DFT results

Task: estimate the r2SCAN+D3 result for tiemannite (mercury(II) selenide).
Answer: cell parameter a 6.149 angstrom
In experiments on it, a = 6.084 Å (powder X-ray diffraction).

Q: What does r2SCAN give for MnP4 (space group Cc)?
A: The C$_{11}$ is 343 GPa, the C$_{12}$ is 84.5 GPa, the C$_{13}$ is 39.2 GPa, the C$_{22}$ is 315 GPa, the C$_{23}$ is 40.7 GPa and the C$_{33}$ is 316 GPa.

Q: What does r2SCAN give for NpRu$_2$Si$_2$ (space group No. 139)?
A: The modulus of elasticity in shear is 85.6 GPa, the Young's modulus E is 216 GPa, the transverse contraction ratio is 0.26, the crystallographic density D$_x$ is 9.78 g/cc, the bulk modulus of elasticity is 149 GPa and the elastic anisotropy index Aᵁ is 0.28.

Q: What does r2SCAN give for strontium bismuth tantalum oxide (space group No. 41)?
A: The energy above the hull (EAH) is 5 meV atom⁻¹, the E$_{coh}$ is 6.01 eV/atom, the crystallographic density D$_x$ is 8.61 g/cc and the formation enthalpy with spin-orbit coupling is -2.528 eV/atom.
In experiments on SrBi2Ta2O9 (orthorhombic layered perovskite, Cmc21), the density is 8.785 g/cm³ (theoretical density from lattice constants).

Task: estimate the r2SCAN result for CaMgGeO4 (space group Pnma).
Answer: NN Ge–O separation 1.74 angstrom, NN Mg–O separation 2.11 angstrom and NN Ca–O separation 2.29 angstrom

Q: What does r2SCAN+rVV10 give for TlGeAsTe3 (space group P21/m)?
A: The energy above the hull (EAH) is 38 meV atom⁻¹, the E$_{coh}$ is 2.93 eV/atom, the crystallographic density D$_x$ is 6.78 g/cc and the formation enthalpy with spin-orbit coupling is -0.080 eV/atom.

Task: estimate the r2SCAN+U result for F$_5$O$_7$V$_4$ (space group No. 1).
Answer: heat of formation -2.5 eV/atom

Task: estimate the r2SCAN+rVV10 result for HgBeTe2 (space group P-4m2).
Answer: heat of formation -0.3 eV/atom

Task: estimate the r2SCAN result for GaPd$_4$Si$_3$Y$_2$ (space group No. 115).
Answer: ε$_2$^inter(0.5 eV) 77, ε$_2$^inter(0.75 eV) 39, ε$_2$^inter(1 eV) 28, ε$_2$^inter(1.25 eV) 18, ε$_2$^inter(1.5 eV) 14 and ε$_2$^inter(2 eV) 11

Task: estimate the r2SCAN+U result for As$_2$MnO$_4$ (space group No. 135) (temp. 300 K).
Answer: median mean free path of heat-carrying phonons 29 nm, median group velocity of heat-carrying phonons 2.4 km/s and thermal-conductivity-weighted median phonon lifetime 9.6 ps

Task: estimate the r2SCAN result for Bi$_5$Cs$_6$SbSn$_2$ (space group No. 1).
Answer: crystallographic density D$_x$ 5.450 g/cc, average nearest-neighbor distance 3.388 angstrom, cell parameter a 8.948 angstrom, b lattice parameter 8.948 angstrom, cell length c 9.877 angstrom and average distance d$_{avg}$ from Sb to the 2 nearest atoms 2.964 angstrom

Task: estimate the r2SCAN result for ordered Hg$_{0.75}$Cd$_{0.25}$Se$_{0.25}$Te$_{0.75}$ (space group No. 25).
Answer: crystallographic density D$_x$ 7.198 g/cc, average nearest-neighbor distance 2.764 angstrom, cell parameter a 4.588 angstrom, b lattice parameter 9.173 angstrom, cell length c 6.446 angstrom and average nearest-neighbor distance at the 4-coordinate Cd site 2.826 angstrom

Task: estimate the r2SCAN result for the Heusler AlNbRu$_2$(100) surface (a half layer of Ru termination above NbAl).
Answer: mean of the two principal surface stresses (tension positive) 2.8 N/m

Task: estimate the r2SCAN result for a Pb atom occupying a Hf site (Pb$_\text{Hf}$) in glassy HfO$_2$ (mean across sites) (remark: the same calculation in HSE06 failed its lab check; a learned potential made the glass).
Answer: transition level ε(+/0) measured from the VBM 0.19 eV, transition level ε(0/-) measured from the VBM 1.98 eV, transition level ε(-/2-) measured from the VBM 1.41 eV and transition level ε(0/2-) measured from the VBM 1.69 eV

Task: estimate the r2SCAN shifted to the HSE06 gap result for YInO3 (space group P63cm).
Answer: threshold energy for direct absorption of 1 per micrometer 3.91 eV, calculated optical absorption onset relative to E$_g$ 0.34 eV, threshold energy for direct absorption of 10 per micrometer 4.55 eV, linear absorption coefficient (direct transitions, 589 nm) 0.00 per μm and ideal solar cell efficiency for a 0.5 μm thick absorber with direct absorption only 0.1 %

Task: estimate the r2SCAN+rVV10 result for cubic BaO(100) on palmierite-type Ba$_3$V$_2$O$_8$(01-12).
Answer: interface separation energy 0.563 J/m², minimum interfacial distance 2.51 angstrom and interfacial dipole shift -0.301 eV

Q: What does r2SCAN give for Nb$_2$O$_9$Ra$_3$Zn (space group No. 164)?
A: The m$_h$ (∥ ab) is 1.9 m₀ and the effective hole mass along the crystallographic c axis is 2.2 m₀.

Q: What does r2SCAN+U give for F$_2$Fe$_2$O (space group No. 15)?
A: The C$_{44}$ is 33.8 GPa, the C$_{55}$ is 22.3 GPa, the C$_{66}$ is 26.1 GPa, the C$_{15}$ is 4.1 GPa, the C$_{25}$ is 18.9 GPa and the C$_{35}$ is 13.0 GPa.

Task: estimate the PBEsol result for NiPTa (space group No. 194) (using the HfNiP cell parameters) (remark: doubtful: two programs disagree under PBEsol).
Answer: in-plane ρ$_0$ × λ (⊥ c) 40.06 10⁻¹⁶ Ω m²

Task: estimate the HSE06 result for Ag$_3$Ce$_2$NaS$_6$ (space group No. 12).
Answer: calculated minimum vertical gap between the valence and conduction bands 1.44 eV, bandgap calculated with spin–orbit coupling (SOC) 1.33 eV and calculated minimum vertical band gap in the presence of SOC 1.35 eV

Task: estimate the r2SCAN+U result for CoO$_{10}$Pa$_4$ (space group No. 87).
Answer: volume 13 A^3/atom

Q: What does HSE06 give for LaMgMnO$_6$Sn (space group No. 7)?
A: The clamped-ion dielectric permittivity ε(∞) is 4.35, the real part of the refractive index is 2.09, the optical birefringence is 0.117, the optical reflectivity at photon energies below E$_g$ is 0.124 and the electronic contribution to the polarizability is 15.1 Å³ per formula unit.

Task: estimate the r2SCAN result for AlCs$_2$O$_{12}$Te$_3$ (space group No. 166).
Answer: Drude plasma frequency 0.80 eV, rms Fermi velocity ⟨v_F²⟩^(1/2) 1.03 ×10⁵ m/s, ρ$_{0λ}$ product 83.4 ×10⁻¹⁶ Ω m², ω$_p$,min 0.63 eV, ħω_p (max) 1.07 eV and figure of merit ρλ along the optimal transport axis 49.4 ×10⁻¹⁶ Ω m²

Task: estimate the r2SCAN with spin–orbit coupling result for InSbTe2 (space group R3m) (remark: The undoped crystal's own electrons and holes change the coefficient by 10 μV/K or more up to 10²⁰ per cm³ at 300 K, up to 10²⁰ at 600 K and up to 10²⁰ at 900 K, and the second set's often at heavier doping and lower temperature too. Those values hang on the overlap, and on giving electrons and holes the same relaxation time. r2SCAN can close a real gap. HSE06 gives these bands no gap).
Answer: undoped Seebeck coefficient α at room temperature (scattering rate ∝ DOS) -7 μV/K and undoped Seebeck coefficient α at 600 K (scattering rate ∝ DOS) -2 μV/K

Q: What does HSE06 with spin–orbit coupling give for holes in BaZnBi2 (space group I4/mmm)?
A: The Seebeck coefficient (1e+18 cm⁻³ doping, 600 K) is 17 μV/K, the Seebeck coefficient (1e+19 cm⁻³ doping, 600 K) is 18 μV/K, the Seebeck coefficient (1e+20 cm⁻³ doping, 600 K) is 30 μV/K and the Seebeck coefficient (1e+21 cm⁻³ doping, 600 K) is 37 μV/K.

Q: What does r2SCAN with HSE06 band edges give for a vacant Mo site (Va$_\text{Mo}$) in BaMo$_4$O$_{16}$P$_2$ (space group No. 121)?
A: The N$_{unpaired}$ (q = -3) is 1 and the N$_{unpaired}$ (q = -4) is 0.00.

Task: estimate the r2SCAN result for GaLaPd$_2$ (space group No. 166).
Answer: heat of formation -0.9 eV/atom

Q: What does r2SCAN give for GeIn$_2$MgO$_6$ (space group No. 146)?
A: The Fröhlich α (electrons) is 1.17, the E$_b$ (electron polaron) is 89 meV, the polaronic electron mass is 0.33 m₀ and the mean polar LO phonon energy is 75 meV.

Q: What does r2SCAN give for SrCaZnP2 (space group Cmc21) (at 600 K)?
A: The upper cut-off frequency enclosing 50% of the integrated spectral thermal conductivity κ(ω) for 100 nm grains is 57 1/cm and the upper cut-off frequency enclosing 90% of the integrated spectral thermal conductivity κ(ω) for 100 nm grains is 174 1/cm.

Q: What does r2SCAN give for Bi$_2$BrO$_4$Sm (space group No. 123)?
A: The B/G is 1.84, the v$_l$ is 3.88 km/s, the transverse wave speed c$_T$ is 2.18 km/s, the Debye velocity is 2.42 km/s, the characteristic Debye temperature Θ is 276 K and the κ$_{ph}$,min is 0.67 W/m·K.

Q: What does r2SCAN give for LaMn10Si2 (space group C2)?
A: The normalized volume derivative of the magnetic moment, (V/M)(dM/dV) is 1.03 and the bulk modulus of elasticity is 65.5 GPa.

Task: estimate the r2SCAN result for Ga$_2$Ho$_3$Mn$_3$Si (space group No. 189) (remark: without LO-TO splitting).
Answer: highest-frequency Γ mode without LO–TO splitting 302 1/cm